DFT results

| compound | space group | case | method | remark | result | observed |
|---|---|---|---|---|---|---|
| rhombohedral Sr3MgPtO6 | R-3c | electron carriers | HSE06 with spin–orbit coupling | The electrons are so heavy that they may hop rather than move in bands, which the calculation assumes | Seebeck coefficient at 900 K (doping 1e+18 per cm³) -878 μV/K; Seebeck coefficient at 900 K (doping 1e+19 per cm³) -679 μV/K; Seebeck coefficient at 900 K (doping 1e+20 per cm³) -481 μV/K; Seebeck coefficient at 900 K (doping 1e+21 per cm³) -282 μV/K | - |
| bcc elemental sodium | - | (100) slab, terminated by half a plane of Na over Na | r²SCAN | - | surface energy 0.28 J/m² | Na (bcc, Im-3m): mean surface energy 0.273 J/m² (polycrystal, ultrasonic measurement) |
| rhombohedral LiGe3SbTe5 | R3m | - | r²SCAN | with spin-orbit coupling | energy above competing phases 53 meV/atom | - |
| tetragonal Y2CoIr3P4 | P-4m2 | - | r²SCAN | - | net moment 0.00 μB per atom | - |
| orthorhombic YGe3 | Cmcm | calculated at 300 K | r²SCAN | - | frequency below which heat is carried (50%) 77 cm-1; frequency below which heat is carried (90%) 157 cm-1 | - |
| CaMg2Sb2 | P-3m1 | - | r2SCAN+rVV10 shifted to the HSE06 gap | - | refractive index at long wavelengths 3.04; electronic permittivity 9.23; refractive index at 589 nm 3.61; birefringence at long wavelengths 0.066; birefringence at 589 nm 0.144; onset of direct absorption at 1 per μm 2.48 eV | - |
| orthorhombic CsCuSe4 | P2_12_12_1 | - | r2SCAN+rVV10 | - | energy above hull 0.0 meV/atom; cohesive energy 3.13 eV/atom; density 4.95 g/cm³ | - |
| NaInSi2O6 pyroxene | - | calculated at 600 K | r²SCAN | - | median speed (heat carriers along the worst direction) 2.8 km/s; median lifetime (heat carriers along the worst direction) 3.4 ps | - |
| triclinic Cr2Ni5Rh2 | P-1 | - | r²SCAN | - | plasma frequency 2.51 eV; rms Fermi velocity 1.51 ×10⁵ m/s; resistivity times mean free path 13.3 ×10⁻¹⁶ Ω m²; lowest plasma frequency 2.25 eV; highest plasma frequency 2.68 eV; resistivity times mean free path along best axis 11.9 ×10⁻¹⁶ Ω m² | - |
| orthorhombic zinc nitride fluoride | Pna2_1 | - | r2SCAN with spin–orbit coupling | - | valence spin splitting 1 meV; conduction spin splitting 0.00 meV | - |
| triclinic BaAgPdF6 | P1 | - | r²SCAN | - | Neel temperature 3.3 K; mean field temperature 5.2 K; Curie Weiss temperature -4.9 K; magnon bandwidth 2.8 meV; fastest magnon speed 2.1 km/s; slowest magnon speed 0.44 km/s | - |
| orthorhombic Li5InO4 | Pmmn | - | HSE | - | computed band gap 4.35 eV | - |
| cubic ordered Sc3Si0.5Ge0.5C | Fm-3m | -1.6% biaxial strain parallel to (001) | r²SCAN | - | lowest optical phonon at the zone centre (negative if imaginary) 75.72 cm⁻¹ | - |
| fluorite-type nickel disilicide | - | -2.25% biaxial strain in (110), no Poisson relaxation | GFN1-xTB (tight binding) | - | lowest optical phonon at the zone centre (negative if imaginary) 196.2 cm⁻¹ | - |
| tetragonal ZrCoRhSi2 | I-4m2 | - | r²SCAN | - | plasma frequency 4.19 eV; rms Fermi velocity 5.13 ×10⁵ m/s; resistivity times mean free path 15.3 ×10⁻¹⁶ Ω m²; lowest plasma frequency 3.46 eV; highest plasma frequency 5.37 eV; resistivity times mean free path along best axis 9.78 ×10⁻¹⁶ Ω m² | - |
| tetragonal K2CaSnTe4 | I-42m | - | r2SCAN with spin–orbit coupling | - | valence split off energy 0.47 eV; valence spin splitting 15 meV; conduction spin splitting 0.00 meV | - |
| Gd8Ga7BO24 | P-1 | - | r²SCAN | the magnetic order is undecided | net moment 0.00 μB per atom | - |
| TiNi4Pt | F-43m | - | GGA-PBEsol | - | Poisson's ratio (Hill average) 0.293; longitudinal speed of sound in a polycrystal 5.873 km/s; transverse speed of sound in a polycrystal 3.179 km/s; elastic Debye temperature 464.1 K | - |
| tetragonal Pd2PtZn | P4/mmm | - | r²SCAN | - | bulk modulus 195 GPa | - |
| KNO3 | R3m | - | r²SCAN | - | largest Pockels coefficient 1.78 pm/V; largest n3r 6.39 pm/V; largest n3r over the permittivity along the field 1.41 pm/V | - |
| TaNO | C2/m | +2.4% biaxial strain in the (100) plane | optB86b-vdW | - | computed band gap 1.93 eV | unstrained TaNO (C2/m): optical gap 2.15 eV (roughly, at an unstated temperature) |
| V5Cr4Co | P4/mmm | - | r²SCAN | - | energy of formation -0.02 eV per atom | - |
| triclinic C19H20Ru | P-1 | - | r2SCAN+rVV10 | - | hole mass (at 6° from [101]) 11 m_e | - |
| NaCuInCl6 | C2 | - | HSE | - | computed band gap 2.91 eV | - |